First-principles data

Formula  Symmetry  Case  Functional  Remark  Result  experiment
FeGeRe₂(112) surface  I4̄m2  -  r2SCAN meta-GGA  on (112), N next to Fe and Re, H to Re  dissociative chemisorption energy of NH₃ with fragments on neighbouring sites at the r²SCAN level -1.26 eV  -
Ca₂IrO₆Sn  P2₁/c  -  r2SCAN meta-GGA  -  F_vib(50 K) 62 meV/atom; F_vib(100 K) 61 meV/atom; F_vib(200 K) 52 meV/atom; F_vib(298 K) 36 meV/atom; F_vib(600 K) -52 meV/atom; F_vib(1000 K) -224 meV/atom  -
t-zirconium oxide  -  Mo_Zr center  HSE06 hybrid DFT  -  zero-phonon line energy E_ZPL for capture of an electron by the defect with charge +2 2.98 eV; reorganisation energy λ for electron capture by a centre of charge +2 1.07 eV; mean phonon energy Eph for capture of an electron by the +2 charge state 90 meV; lower limit on the Huang–Rhys factor for electron capture by a center of charge +2 11.9; classical energy barrier to non-radiative electron capture by the defect in charge state +2 0.85 eV; free-to-bound emission peak (radiative electron capture, initial q = +2) 1.91 eV  -
AuGd₂Mg₃Pd₂Y  Amm2  -  r2SCAN meta-GGA  -  Gd 5d electron count per atom (filled states) 2.3; occupied Gd 5d band centre relative to EF -1.96 eV; Gd 4f electron count per atom (filled states) 7.0; occupied Gd 4f band centre relative to EF -5.61 eV; Y 4d electron count per atom (filled states) 2.2; occupied Y 4d band centre relative to EF -1.95 eV  -
Co₉Nb₂Sc  R3̄m  -  r2SCAN meta-GGA  -  ρλ product along the least favorable axis 19.1 ×10⁻¹⁶ Ω m²; spin polarization of the current 33 %  -
CaPt₂Sn  Cmcm  -  r2SCAN meta-GGA  -  formation enthalpy -0.81 eV/atom  -
cubic Au (111) on a hexagonal MoTe₂ (0001) substrate  -  -  r²SCAN+rVV10  this method failed a lab check: work of separation  work of separation W_sep 0.836 J m-2  -
BaLaY3Si3O13  P-3  -  HSE06 hybrid DFT  -  HSE06 lattice thermal conductivity in the a direction at room temperature from the phonon BTE 1.64 W/(m·K); bb component of the lattice thermal conductivity tensor at room temperature (BTE with HSE06 force constants) 1.64 W/(m·K); κL along c at room temperature (HSE06, phonon BTE) 1.58 W/(m·K); MFP below which phonons contribute 50% of κ_lat at room temperature (HSE06, BTE) 17.6 nm; isotopically pure mean κL at room temperature (HSE06, BTE) 1.63 W/(m·K); four-phonon scattering rate normalized to the total rate for heat-carrying phonons at room temperature (BTE at the HSE06 level) 10.7 %  -
InSc₃Se₄  P4/mmm  -  r²SCAN+rVV10  the magnetic order is undecided  max. atomic moment 0.32 Bohr magnetons; μ_0M_s 0.00 T; absolute value of the spin polarization at EF 0.00 %; energy by which FM order is favored over the best competing order -2 meV per magnetic atom  -
Fe₈Mg₃Zr  R3m  -  r2SCAN meta-GGA  -  μ_0M_s 1.21 T; DOS spin polarization at EF -55 %  -
Ga₂Nb₂Sc  P4/mbm  -  r2SCAN meta-GGA  -  magnitude of e²qQ/h at the Nb site 52.6 MHz; position of the highest-frequency peak in the niobium NQR spectrum 8.37 MHz; principal component of the electric field gradient at the gallium site -1.74 ×10²¹ V/m²; EFG asymmetry parameter η at the Ga site 0.09; magnitude of e²qQ/h at the Ga site 7.21 MHz; position of the highest-frequency peak in the gallium NQR spectrum 3.61 MHz  -
orthorhombic strontium metaplumbate  -  -  r2SCAN meta-GGA  -  E_above_hull 0.0 meV/atom; E_coh per atom 4.56 eV/atom; density ρ 7.71 g/cm3; E_form (SOC) -1.883 eV/atom  density = 7.828 g/cm³ (perovskite, from unit-cell volume), formation enthalpy = -949.4 kJ/mol (powder, 298.15 K, isoperibol solution calorimetry in 6M HCl)
Al₄As₃P  P4̄m2  Cd_Al center (next to 4 As), site fraction 1/16  HSE06 hybrid DFT  -  computed largest spacing between adjacent energy levels near the Fermi level 1.559 eV; computed ε(lowest unoccupied) − ε(highest occupied) 0.000 eV  -
SbBr₃ (antimony(III) bromide)  P1̄  external pressure of 3 GPa  rVV10  -  computed E_gap 1.89 eV  -
HRbS₃  P2₁  -  r²SCAN+rVV10  -  principal component of the electric field gradient at the rubidium site 3.96 ×10²¹ V/m²; EFG asymmetry parameter η at the Rb site 0.54; magnitude of e²qQ/h at the Rb site 12.8 MHz; position of the highest-frequency peak in the rubidium NQR spectrum 6.69 MHz; principal component of the electric field gradient at the hydrogen site 1.07 ×10²¹ V/m²; EFG asymmetry parameter η at the H site 0.19  -
Ga₂MgZr  P4/mmm  -  r2SCAN meta-GGA  -  volume 17.8 Å³ per atom  -
Pt₂V  Cmcm  -  r2SCAN meta-GGA  -  electronic density of states N(EF) with SO coupling 0.66 per eV per atom; atomization energy per atom with SOC 5.53 eV/atom  -
P63/mmc InGaO3(11-20) on I4/mmm Rb2HgO2(001)  -  -  r²SCAN+rVV10 with HSE06 band edges  -  valence band offset Ev(film) − Ev(substrate) -0.143 eV; conduction band offset Ec(film) − Ec(substrate) -0.239 eV  -
F₆H₃InTl₂  C2/m  -  HISS  -  computed E_gap 3.74 eV  -
beta-Si3N4  P63/m  B on Si's site next to P on Si's site  r2SCAN meta-GGA  some electrons of B_Si–P_Si(-4) may be the host's own; B_Si–P_Si(-4) may not be converged  (4-/2-) thermodynamic transition level above the valence band edge 4.96 eV  -
Au₂N₁₁Ta₁₂  P6₃/mmc  -  r2SCAN meta-GGA  -  formation enthalpy -1.15 eV/atom  -
Bi₂Mn  Pnnm  -  HSE06 hybrid DFT  not the ground state; doubtful: it relaxed to a cell whose proportions differ from the given one's by over 8%  computed E_gap 0.00 eV  -
Ge₃Pt₇Sr₂Zr  I4̄m2  -  r2SCAN meta-GGA  -  formation enthalpy -0.94 eV/atom  -
K8NaLi3Sb4  Imm2  -  evGW0@PBEsol  -  computed smallest valence-to-conduction band gap at the same k-point 1.206 eV  -